Computed values

With r²SCAN, we obtain for SrAlGeH [P3m1] (remark: without LO-TO splitting) a maximum zone-center phonon frequency (no LO-TO splitting) of 1307 cm-1. Experimentally, it has a highest zone-centre phonon of 1220 cm⁻¹ (powder, FT-IR absorption in a KBr pellet). Calculations on SrGeWO<sub>6</sub> [P312] with r²SCAN (remark: without LO-TO splitting) yield a maximum zone-center phonon frequency (no LO-TO splitting) of 809 cm-1. With PET-OMat-S (machine-learned potential), we obtain for Zr<sub>2</sub>Co<sub>3</sub>NiSi<sub>4</sub> [P-4m2] (remark: without LO-TO splitting) a maximum zone-center phonon frequency (no LO-TO splitting) of 486 cm-1. With GGA-PBEsol, we obtain for Sr2MnO2Cl2 [I4/mmm] (+1.6% uniaxial strain along [001], other dimensions held) (remark: without LO-TO splitting) a maximum zone-center phonon frequency (no LO-TO splitting) of 509 cm-1. With r²SCAN, we obtain for chromatite (calcium chromate) (remark: without LO-TO splitting) a maximum zone-center phonon frequency (no LO-TO splitting) of 944 cm-1. With r²SCAN, we obtain for MoSi2-type Ti<sub>2</sub>Pd (remark: without LO-TO splitting) a maximum zone-center phonon frequency (no LO-TO splitting) of 316 cm-1. With PET-OMAD-S (machine-learned potential), we obtain for CaZn<sub>2</sub>Cu<sub>4</sub> [I4/mmm] (remark: without LO-TO splitting) a maximum zone-center phonon frequency (no LO-TO splitting) of 267 cm-1. Calculations on SnPb<sub>4</sub>S<sub>3</sub>Se<sub>2</sub> [I4/mmm] with PET-OMat-S (machine-learned potential) (remark: without LO-TO splitting) yield a maximum zone-center phonon frequency (no LO-TO splitting) of 206 cm-1. Calculations on Sc<sub>2</sub>TeSe<sub>2</sub> [Immm] with r2SCAN+rVV10 (remark: without LO-TO splitting) yield a maximum zone-center phonon frequency (no LO-TO splitting) of 258 cm-1. With MACE-MPA-0 (machine-learned potential), we obtain for RbKAu<sub>4</sub>P<sub>2</sub> [I-4] (remark: without LO-TO splitting) a maximum zone-center phonon frequency (no LO-TO splitting) of 431 cm-1. Calculations on yttrium scandate [R3c] with r²SCAN (remark: without LO-TO splitting) yield a maximum zone-center phonon frequency (no LO-TO splitting) of 649 cm-1. Calculations on Ba<sub>4</sub>Ir<sub>3</sub>O<sub>10</sub> [P2<sub>1</sub>/c] with r²SCAN (remark: without LO-TO splitting) yield a maximum zone-center phonon frequency (no LO-TO splitting) of 661 cm-1. Calculations on Au2AgNiIn2 [C2] with r²SCAN (remark: without LO-TO splitting) yield a maximum zone-center phonon frequency (no LO-TO splitting) of 218 cm-1. With HSE, we obtain for Zr2MnIr2CuAl2 [P-4m2] (remark: without LO-TO splitting) a maximum zone-center phonon frequency (no LO-TO splitting) of 343 cm-1. Calculations on ScCuIn [P6<sub>3</sub>/mmc] with MACE-MPA-0 (machine-learned potential) (remark: without LO-TO splitting) yield a maximum zone-center phonon frequency (no LO-TO splitting) of 188 cm-1. With PET-MAD-S 1.6 (machine-learned potential), we obtain for Hf<sub>5</sub>Pt<sub>3</sub> [P-4m2] (same cell size and shape as Ti<sub>5</sub>Pt<sub>3</sub>) (remark: without LO-TO splitting) a maximum zone-center phonon frequency (no LO-TO splitting) of 279 cm-1. Calculations on LiBaB<sub>9</sub>O<sub>15</sub> [R3c] with r²SCAN (remark: without LO-TO splitting) yield a maximum zone-center phonon frequency (no LO-TO splitting) of 1542 cm-1. Calculations on CaCu<sub>4</sub>Sb<sub>2</sub> [R-3m] with HSE (remark: without LO-TO splitting) yield a maximum zone-center phonon frequency (no LO-TO splitting) of 189 cm-1. With MACE-MPA-0 (machine-learned potential), we obtain for Ir3Si2 [P-3m1] (remark: without LO-TO splitting) a maximum zone-center phonon frequency (no LO-TO splitting) of 350 cm-1. Calculations on Co<sub>7</sub>Al [Fm-3m] (+1.5% [001] uniaxial strain, lateral dimensions fixed) with r²SCAN (remark: without LO-TO splitting) yield a maximum zone-center phonon frequency (no LO-TO splitting) of 370 cm-1. Calculations on In<sub>2</sub>Ga<sub>2</sub>NSb<sub>3</sub> [P3m1] ([11-20], [0001] shear strain component = +1.2%) with PET-MAD-S 1.6 (machine-learned potential) (remark: without LO-TO splitting) yield a maximum zone-center phonon frequency (no LO-TO splitting) of 521 cm-1. Calculations on SmPO4 [P21/c] with r²SCAN (remark: without LO-TO splitting) yield a maximum zone-center phonon frequency (no LO-TO splitting) of 1103 cm-1. With r2SCAN+rVV10, we obtain for β-arsenic tritelluride (remark: without LO-TO splitting) a maximum zone-center phonon frequency (no LO-TO splitting) of 206 cm-1. As measured, As2Te3 (R-3m) has a highest zone-centre phonon of 198.3 cm⁻¹ (powder, 295 K, Raman scattering). With r²SCAN, we obtain for Cs3Bi2Br9 [P-3m1] (+3% biaxial strain in the (0001) plane) (remark: without LO-TO splitting) a maximum zone-center phonon frequency (no LO-TO splitting) of 187 cm-1. As measured, unstrained Cs3Bi2Br9 (vacancy-ordered layered perovskite, P-3m1) has a highest zone-centre phonon of 190 cm⁻¹ (300 K, Raman spectroscopy). With r²SCAN, we obtain for KLiHfF<sub>6</sub> [P-31c] (remark: without LO-TO splitting) a maximum zone-center phonon frequency (no LO-TO splitting) of 589 cm-1. With r²SCAN, we obtain for sodium triniobate [Ibam] (remark: without LO-TO splitting) a maximum zone-center phonon frequency (no LO-TO splitting) of 863 cm-1. With r²SCAN, we obtain for HgZn<sub>3</sub>Se<sub>4</sub> [P-43m] (same cell size and shape as HgZn<sub>3</sub>S<sub>4</sub>) (remark: without LO-TO splitting) a maximum zone-center phonon frequency (no LO-TO splitting) of 272 cm-1. Calculations on YMgO(BO3) [Pnma] with r²SCAN (remark: without LO-TO splitting) yield a maximum zone-center phonon frequency (no LO-TO splitting) of 1344 cm-1. With r2SCAN+rVV10, we obtain for Bi<sub>3</sub>Te<sub>2</sub>S [P-3m1] (remark: without LO-TO splitting) a maximum zone-center phonon frequency (no LO-TO splitting) of 213 cm-1. With GGA-PBEsol, we obtain for CsCdBi [P4/nmm] ([100], [001] shear strain component = +5.4%) (remark: without LO-TO splitting) a maximum zone-center phonon frequency (no LO-TO splitting) of 121 cm-1. With PET-MAD-S 1.6 (machine-learned potential), we obtain for Zr<sub>3</sub>TiN<sub>2</sub> [Amm2] (remark: without LO-TO splitting) a maximum zone-center phonon frequency (no LO-TO splitting) of 543 cm-1. With r2SCAN+rVV10, we obtain for TiSnS3 [Pnma] (remark: without LO-TO splitting) a maximum zone-center phonon frequency (no LO-TO splitting) of 371 cm-1.